Calculations on TlIF6 (R-3m) with HSE06+BSE yield a binding energy E_bind of the lowest momentum-direct exciton of 1.654 eV, a lowest optically allowed excitonic transition energy of 3.184 eV, a photon energy at which the absorption coefficient reaches 10 μm⁻¹ of 3.064 eV, a reflectance at 589 nm of 9.324 % and a n at 589 nm of 1.879. With r2SCAN meta-GGA, we obtain for MnFeGa (I4mm) a mean Bader basin volume V_Bader of Mn of 12.3 Å^3, a mean Bader basin volume V_Bader of Fe of 13.0 Å^3 and a mean Bader basin volume V_Bader of Ga of 14.7 Å^3. With r2SCAN meta-GGA, we obtain for trigonal As2LaLi3 (#164) a volume per atom of 19.3 Å³ per atom. With r2SCAN with HSE06 band edges, we obtain for a chlorine vacancy in monoclinic BClO7Tm4 (#14) (Δμ at the growth limit of lowest defect ΔH_f) (remark: further charges may be stable) a defect formation energy with E_F halfway between the VBM and CBM of 0.35 eV. Calculations on monoclinic AuHfTe3Tl (#11) with r2SCAN+rVV10 yield a hull distance of 0.0 meV atom⁻¹, a cohesive energy E_c of 3.99 eV/atom, a ρ of 9.15 g/cm³ and a formation energy E_f calculated with spin–orbit coupling (SOC) of -0.571 eV/atom. Calculations on orthorhombic Ru2V (#71) (+1.6% (100) biaxial strain) with WC yield a mean density of states in a window of roughly ±0.2 eV centred on E_F of 1.427 states/eV per atom and a ⟨v_F⟩ of 3.168 10⁵ m/s. Calculations on wadeite-type K2O9Si3Sn with r2SCAN meta-GGA yield a volume per atom of 13.7 Å³ per atom. When K2O9Si3Sn (P63/m) is measured, the volume is 13.75 Å³/atom (diffraction). Calculations on tetragonal CaZn11 (#141) with r2SCAN meta-GGA yield a volume-normalised absorption cross-section of a small spherical particle in water over 400–700 nm of 7.5 μm²/μm³ and a volume-normalised absorption cross-section of a small spherical particle in water over 700–1350 nm of 2.5 μm²/μm³. Calculations on RuOs2 (Cmcm) with r2SCAN meta-GGA yield a shear modulus of 255 GPa and an E of 631 GPa. With r2SCAN+rVV10, we obtain for BaRhB (P4/nmm) a nearest-neighbour Rh–B distance of 2.12 Å and a nearest-neighbour Ba–Rh distance of 3.37 Å. With r2SCAN meta-GGA, we obtain for AlB2-type CaSi2 (P6/mmm) (at 5 GPa) (remark: doubtful) a softest optical mode frequency at q = 0 (negative if unstable) of 34.78 cm-1. Calculations on monoclinic BCTa4 (#10) with r2SCAN meta-GGA yield a nearest-neighbour Ta–C distance of 2.20 Å and a nearest-neighbour Ta–B distance of 2.22 Å. Calculations on monoclinic C6H4BrNO2 (#14) with r2SCAN + SOC yield a spin splitting of the valence band of 0.00 meV, a linear spin-splitting coefficient for holes of 0.00 eV Å, a conduction band spin-splitting energy of 0.00 meV and a linear spin-splitting coefficient of the conduction band of 0.00 eV Å. Calculations on orthorhombic SiTi5 (#65) with r2SCAN meta-GGA yield a nearest-neighbour Ti–Si distance of 2.73 Å and a Ti–Ti nearest-neighbor distance of 2.73 Å. With r2SCAN+rVV10, we obtain for gamma-GaSe (#160) (at 600 kelvin) a frequency below which phonons contribute 50% of κ_L of 53 cm-1 and a frequency below which phonons contribute 90% of κ_L of 104 cm-1. With r2SCANh, we obtain for monoclinic NbNdO4 (#13) an ε(0) of 15.4. When NbNdO4 (C2/c) is measured, the static permittivity is 19.6 (ceramic, microwave frequency). Calculations on Si vacancy in BaCa2MgSi2O8 (P-3) (in the growth that favours it most) with r2SCAN with HSE06 band edges yield a defect formation energy with E_F halfway between the VBM and CBM of 3.61 eV. With r2SCAN+rVV10 with HSE06 band edges, we obtain for a selenium-on-cadmium antisite in tetragonal ordered CdSe0.5S0.5 (#115) (remark: further charges may be stable) a (2+/+) double donor level above the valence band of 0.17 eV, a (2+/+) double donor level below the conduction band of 1.59 eV, a (+/0) donor level above the valence band of 0.51 eV and a (+/0) donor level below the conduction band of 1.25 eV. With r2SCAN meta-GGA, we obtain for tetragonal CaIr2Si (#141) a calculated band gap of 0.00 eV. Calculations on trigonal AgF6IrNa (#163) with r2SCAN meta-GGA yield a volume per atom of 14.7 Å³ per atom. Calculations on TaMoS2Se2 (R3m) with rev-vdW-DF2 yield a volume per atom of 19.7 Å³ per atom. With r2SCAN meta-GGA, we obtain for CaHf2O5 (P21/c) a magnetic moment per atom of 0.00 μB/atom. With HSE06 hybrid DFT, we obtain for monoclinic Ba2NbO6Sc (#12) (cell parameters taken from Sr2ScNbO6) a calculated band gap of 4.36 eV. Calculations on tetragonal CMgMnRu2 (#123) with r2SCAN meta-GGA yield an ε_1 at 633 nm of 2.8 and an absorptive part ε_2 of the complex permittivity for 633 nm light of 17.